Calculated properties

compound; symmetry; method; calculated least direct gap [eV]; density [g/cm³]; measured
KSbS₂; Fdd2; HSE06+D3; 2.52; 3.63; KSbS2 (C2/c): band gap 1.67 eV (polycrystal, 300 K, database entry flagged as not calculated), density 3.19 g/cm³ (direct density measurement)